Within DFT-HSE06, Mg2Cd2S2TeSe [Pm, monoclinic] is found to have an average volume per atom of 27.3 A^3/atom.
Within DFT (LDA), Sr2RuN2 [I4/mmm, tetragonal] is found to have an average volume per atom of 18.0 A^3/atom.
Within r2SCAN+rVV10, Sr(H2PO2)2 [C2/c, monoclinic] is found to have an average volume per atom of 12.0 A^3/atom. Experiment gives it a volume of 12.49 Å³/atom (293 K, diffraction).
LuBiO3 [Pnma, orthorhombic] was studied in DFT-r2SCAN, where its average volume per atom equals 14.4 A^3/atom.
Fr2RuO2F4 [C2/m, monoclinic] was studied in DFT-r2SCAN, where its average volume per atom equals 19.8 A^3/atom.
GdMgRuB6 [Pmma, orthorhombic] was studied in DFT-r2SCAN, where its average volume per atom equals 10.0 A^3/atom.
Ca2CdTeO6 [R3] was studied in SCAN+rVV10, where its average volume per atom equals 13.1 A^3/atom.
Heusler LiPd2Ge was studied in B3LYP, where its average volume per atom equals 14.4 A^3/atom.
Within rev-vdW-DF2, PS3F [Pc, monoclinic] is found to have an average volume per atom of 22.6 A^3/atom.
PtIrNi2Al4 [Amm2] was studied in MACE-MPA-0 (machine-learned potential), where its average volume per atom equals 13.2 A^3/atom.
ScFeAl5 [P4/mmm, tetragonal] was studied in DFT-r2SCAN, where its average volume per atom equals 16.3 A^3/atom.
Within DFT-r2SCAN, MgZnSe2 [P3m1, trigonal] is found to have an average volume per atom of 24.5 A^3/atom.
RbLiS [P4/nmm, tetragonal] was studied in DFT-r2SCAN, where its average volume per atom equals 23.6 A^3/atom. Experiment gives it a volume of 23.67 Å³/atom (diffraction).
ZrS2 [P63mc] (+1.2% uniaxial strain along [0001]) was studied in HSE06+D3, where its average volume per atom equals 23.8 A^3/atom.
CeRh3 [Pm-3m, cubic] was studied in HSE06+D3, where its average volume per atom equals 15.4 A^3/atom. In experiments on it, the volume is 16.28 Å³/atom (diffraction).
Within DFT-PBEsol, rock-salt BaO [Fm-3m, cubic] is found to have an average volume per atom of 20.7 A^3/atom.